First-principles data

According to DFT (r2SCAN), orthorhombic Cs2CeO3 (space group Cmc21) has a high-frequency dielectric constant ε_∞ (r2SCAN) of 3.57.
According to DFT (r2SCAN), monoclinic ZrNbO4F (space group Cc) has a high-frequency dielectric constant ε_∞ (r2SCAN) of 4.52.
Experimentally, BaO (Fm-3m) has an electronic permittivity of 4 (298 K). At the DFT (r2SCAN) level, rock-salt baria shows a high-frequency dielectric constant ε_∞ (r2SCAN) of 3.88.
Experiment gives MgS (Fm-3m) an electronic permittivity of 5.1 (rock salt). According to DFT (r2SCAN), niningerite (magnesium monosulfide) has a high-frequency dielectric constant ε_∞ (r2SCAN) of 4.90.
According to DFT (r2SCAN), monoclinic Ba6Sc2Ga4O15 (space group P2/c) has a high-frequency dielectric constant ε_∞ (r2SCAN) of 3.82.
At the DFT (r2SCAN) level, diaspore-type gallium oxide hydroxide shows a high-frequency dielectric constant ε_∞ (r2SCAN) of 3.50.
At the DFT (r2SCAN) level, monoclinic PbTi2SnW2O12 (space group Pc) shows a high-frequency dielectric constant ε_∞ (r2SCAN) of 6.53.
Experimentally, InSe (R3m) has an electronic permittivity of 7.4 (in the basal plane). According to DFT (r2SCAN), γ-indium(II) selenide has a high-frequency dielectric constant ε_∞ (r2SCAN) of 7.23.